Calculated properties

- KV3Sb5 [P6/mmm]: r2SCAN+rVV10 unscreened free-electron (Drude) plasma energy 2.54 eV, lowest plasmon energy ħω_pl 15.26 eV, solar absorptivity of the opaque material 56 %, luminous transmittance of a 10 nm thick film 34 %, mean imaginary dielectric constant ε₂ due to interband transitions at wavelengths of 800 to 2500 nm 18
- AsCaNi2P [I4mm]: r2SCAN mean Bader basin volume V_Bader of Ca 12.5 Å^3, mean Bader basin volume V_Bader of Ni 12.6 Å^3, mean Bader basin volume V_Bader of As 20.1 Å^3, mean Bader basin volume V_Bader of P 18.1 Å^3
- KLaMnTe3 [Cmcm]: r2SCAN+rVV10 net spin moment 0.00 Bohr magnetons per atom
- polar orthorhombic O2Zr, zirconium-site calcium: r2SCAN with HSE06 band edges (remark: further charges may be stable) ε(0/−) − E_v 0.98 eV, E_c − ε(0/−) 4.51 eV, ε(−/2−) − E_v 1.02 eV, E_c − ε(−/2−) 4.48 eV
- Hf2CN [I41/amd]: PBEsol V/N 11.8 Å³ per atom
- AuCuPd4Sn2 [Amm2]: PBEsol bulk elastic modulus 164 GPa
- BeHg3Mg2Te6 [P3m1]: PBEsol lowest zone-centre optic mode frequency (negative when imaginary) 16.07 cm-1
- HfO4Si [I41/amd], aluminum-boron pair (Al_Si–B_Si): PBE0 (remark: the host may rearrange around Al_Si–B_Si(+1); Al_Si–B_Si can rearrange into a lower defect) binding energy E_b (isolated defects minus complex) for Al_Si⁰ + B_Si⁺ -> (Al_Si–B_Si)⁺ 0.52 eV
- AsCdGeP [Cc]: r2SCAN+SOC (remark: The undoped crystal's own electrons and holes change the coefficient by 10 μV/K or more up to 10¹⁸ per cm³ at 900 K, and the second set's often at heavier doping and lower temperature too. Those values hang on the gap, and on giving electrons and holes the same relaxation time. r2SCAN usually makes a gap too narrow. HSE06 gives these bands a gap of 1.06 eV) S (undoped, highest-σ direction, 600 K) -312 μV/K, S (undoped, highest-σ direction, 900 K) -233 μV/K, intrinsic Seebeck coefficient along the second most conductive axis at 600 K -376 μV/K, intrinsic Seebeck coefficient along the second most conductive axis at 900 K -256 μV/K, intrinsic S at T = 600 K along the principal axis with the smallest σ -395 μV/K, intrinsic S at T = 900 K along the principal axis with the smallest σ -247 μV/K
- RuZnSn4 [I4/mcm]: BEEF-vdW (remark: doubtful: the k-mesh, or the interpolation on it, may be too coarse) near-Fermi-level density of states (DOS, window half-width ≈ 0.4 eV) 0.315 states/eV per atom
- beta-PtI2 [P21/c]: r2SCAN+rVV10 shear modulus G 11.2 GPa, Young's modulus 27.9 GPa, Poisson ratio 0.25, density 7.68 g/cm^3, K 18.2 GPa, universal anisotropic index 2.0 [experimental value: density 7.65 g/cm³]
- Y3Mg3ZnGa2 [P-62m]: r2SCAN (remark: metallic, and in good metals electrons carry most of the heat) bulk-to-shear modulus ratio 1.53, P-wave velocity V_P 5.13 km/s, transverse sound velocity 3.03 km/s, mean sound velocity v_m 3.36 km/s, Debye characteristic temperature 355 K, minimum phonon thermal conductivity 0.78 W/m·K
- Y2Co2Sn [Cmmm]: r2SCAN V_zz(Y) -2.28 ×10²¹ V/m², η_Q(Y) 0.28, V_zz(Co) -3.19 ×10²¹ V/m², η_Q(Co) 0.61, absolute value of eQV_zz/h at the cobalt nucleus 32.4 MHz, highest nuclear quadrupole resonance frequency of cobalt 6.67 MHz
- HfMo2Ta6 [C2/m]: r2SCAN unscreened free-electron (Drude) plasma energy 5.14 eV, lowest bare plasma energy over all polarisations 3.76 eV, lowest plasmon energy ħω_pl 21.28 eV, LSPR quality factor −ε′/ε″ (λ = 633 nm) 0.09, solar absorptivity of the opaque material 37 %, luminous transmittance of a 10 nm thick film 26 %
- As2NbSi2Ta [P4mm]: rev-vdW-DF2 V/N 16.4 Å³ per atom
- AuSn2Se [R-3m]: r2SCAN+rVV10 shear modulus G 22.6 GPa, Young's modulus 61.1 GPa, Poisson ratio 0.35, density 8.94 g/cm^3, K 66.2 GPa, universal anisotropic index 2.8
- Cu10LaMg [Pmmm]: r2SCAN unscreened free-electron (Drude) plasma energy 4.69 eV, lowest bare plasma energy over all polarisations 3.99 eV, lowest plasmon energy ħω_pl 8.43 eV, LSPR quality factor −ε′/ε″ (λ = 633 nm) 0.84, solar absorptivity of the opaque material 29 %, luminous transmittance of a 10 nm thick film 33 %
- S [C2/c], biaxial ε_∥ = -1.5%, (100) plane: GLLB-SC computed minimum direct energy gap 3.699 eV
- SnTe [Pnma], Co on Sn's site: r2SCAN+rVV10 with HSE06 band edges ZPL energy for hole capture by the -1 charge state 0.29 eV, lattice reorganization energy λ (h⁺ capture, initial q = -1) 0.13 eV, mean phonon energy E_ph for capture of a hole by the -1 charge state 10 meV, classical hole capture barrier from the configuration coordinate diagram (initial charge -1) 0.05 eV
- wurtzite-kesterite Ag2ZnSiS4(010) deposited on hexagonal Si3N4(0001): r2SCAN+rVV10 separation work 1.64 J/m2, d_min (film–substrate) 1.74 Å, interfacial dipole energy 0.09 eV
- Ca2Cu2Mg [Immm]: r2SCAN absolute value of eQV_zz/h at the magnesium nucleus 7.92 MHz, highest nuclear quadrupole resonance frequency of magnesium 2.32 MHz, V_zz(Cu) -2.85 ×10²¹ V/m², η_Q(Cu) 0.91, absolute value of eQV_zz/h at the copper nucleus 15.1 MHz, highest nuclear quadrupole resonance frequency of copper 8.54 MHz
- GeHf3O8 [P-43m], hafnium self-interstitial: DD-RSH-CAM ε(2−/3−) − E_v 6.54 eV, E_c − ε(2−/3−) 0.66 eV, ε(3−/4−) − E_v 6.99 eV, E_c − ε(3−/4−) 0.21 eV
- BiCrO3 [R3c]: r2SCAN+U Néel point 57 K, mean-field ordering temperature 79 K, Θ_CW -81 K, spin wave (SW) bandwidth W_SW 15 meV, maximum magnon velocity v_max 4.9 km/s [experimental value: BiCrO3 (C2/c): Néel temperature 109 K, Curie-Weiss temperature -351 K (fitted between 250 and 400 K, from the magnetic susceptibility, on a polycrystal)]
- RbKNaCuF6 [F-43m]: LAK largest local spin magnetic moment μ_spin 1.194 μ_B
- ClCs5I4 [Immm]: PBEsol (remark: doubtful) harmonic mean of the directional hole effective masses 1.299 m₀
- Ba4Ag3Cu [Pmm2], neutral Ag-on-Cu antisite, 32-atom cell, from the pure elements: PBEsol energy of formation -0.58 eV
- CuKNa2O2 [I4mm]: r2SCAN V/N 16.8 Å³ per atom
- O7Ti4 [P-1]: vdW-DF-cx site-resolved spin magnetic moment of Ti 0.23 μ_B
- Ag2CeNa2S4 [C2/m]: r2SCAN shifted to the HSE06 gap computed absorption onset relative to the band gap 0.36 eV, optical absorption edge at 10 μm⁻¹ (direct transitions only) 2.42 eV, absorption coefficient at 589 nm from direct transitions 1.0 per μm, ideal solar cell efficiency for a 0.5 μm thick absorber with direct absorption only 17.6 %
- Ac2O5PtRa [P4/mbm], temp. 600 K: r2SCAN κ_L ∥ a (within one 100 nm grain) 1.4 W/m·K, b-axis κ_ph within one 100 nm crystallite 1.4 W/m·K, lattice thermal conductivity along the c axis within a single 100 nm grain 1.4 W/m·K
- LaO6TaTi [P312]: r2SCANh V/N 13.5 Å³ per atom
- In [I41/acd]: r2SCAN maximum ρλ over the transport axes 11.1 ×10⁻¹⁶ Ω m²